NaZnP (space group No. 129); vdW-DF3-opt2; volume 18.5 Å³/atom
LiCrTeSe (space group No. 160); r2SCAN+rVV10; volume 20.8 Å³/atom
SrLiP (space group P63/mmc); GGA-PBEsol; volume 21.6 Å³/atom
zincblende CdSe (space group No. 216); GGA-PBE; volume 29.8 Å³/atom; vs observed: CdSe (P63mc): volume 28.05 Å³/atom (diffraction)
VCr₃N (space group No. 123); r²SCAN; volume 11.5 Å³/atom
Zn₃InPAs₂ (space group No. 187); GGA-PBE; volume 21.6 Å³/atom
rock-salt TiN (space group Fm-3m), at 2.5 GPa; MEAM (force field); volume 9.5 Å³/atom; vs observed: TiN (Fm-3m) at ambient pressure: volume 9.49 Å³/atom (diffraction)
Mo₂NP (space group No. 187); DFT-LDA; volume 11.8 Å³/atom
C (space group No. 227), uniaxial strain ε = -0.8% along [001]; PBE+D4; volume 5.6 Å³/atom; vs observed: unstrained C (Fd-3m): volume 5.67 Å³/atom (283 K, diffraction)
rhombohedral AlF₃, +3% biaxial strain parallel to (0001); BLYP (remark: doubtful); volume 12.7 Å³/atom; vs observed: unstrained AlF3 (R-3c): volume 10.90 Å³/atom (diffraction)
fcc Ag; PW91; volume 17.8 Å³/atom; vs observed: volume 16.87 Å³/atom (diffraction)
ordered PtTe₀.₅Se₀.₅ (space group No. 160); r2SCAN+rVV10; volume 21.2 Å³/atom
B2AsN (space group P-4m2); rSCAN; volume 9.5 Å³/atom
Pb4TeS3 (space group Pm-3m); GGA-PBE; volume 29.9 Å³/atom
La₆MgGe (space group No. 225); GGA-PBEsol; volume 29.5 Å³/atom
Cs3CoO4 (space group Fmm2); r2SCAN+U; volume 22.9 Å³/atom
SrCu₂Cd(CN)₆ (space group No. 1); r²SCAN; volume 20.6 Å³/atom
MgSiAs₂ (space group No. 112); r²SCAN; volume 23.4 Å³/atom
RuNbCN (space group No. 160); GGA-PBEsol; volume 10.5 Å³/atom
VMnFeSi (space group No. 129); GGA-PBE; volume 11.1 Å³/atom
CsPbLuF₆ (space group No. 2); GGA-PBE; volume 17.6 Å³/atom
α-LiAlH₄ (space group No. 14); r2SCAN+rVV10; volume 11.0 Å³/atom; vs observed: volume 11.47 Å³/atom (diffraction)
Pd₃Pb (space group No. 221); DFT-LDA; volume 16.0 Å³/atom; vs observed: volume 16.16 Å³/atom (diffraction)
Cs2Tl2Al3F13 (space group P4/mmm); r²SCAN; volume 15.3 Å³/atom
Zr₂InC MAX phase; GGA-PBEsol; volume 17.9 Å³/atom
Tl₂AgGaF₆ (space group No. 225); r²SCAN; volume 15.9 Å³/atom
Cs₂Au₄SbP (space group No. 119); HSE; volume 41.7 Å³/atom
LuVS4 (space group I41/amd); PET-OMAD-S+D3(BJ) (machine-learned potential); volume 21.6 Å³/atom
CoSbTe (space group No. 198); r²SCAN; volume 20.3 Å³/atom
ThCCl (space group No. 164); r2SCAN+rVV10; volume 22.1 Å³/atom
hcp Y, at 4 GPa; GGA-PBEsol; volume 28.7 Å³/atom; vs observed: Y (P63/mmc) at ambient pressure: volume 33.79 Å³/atom (diffraction)
O3-NaCoO2 (space group R-3m), at 2.5 GPa; GGA-PBE; volume 9.5 Å³/atom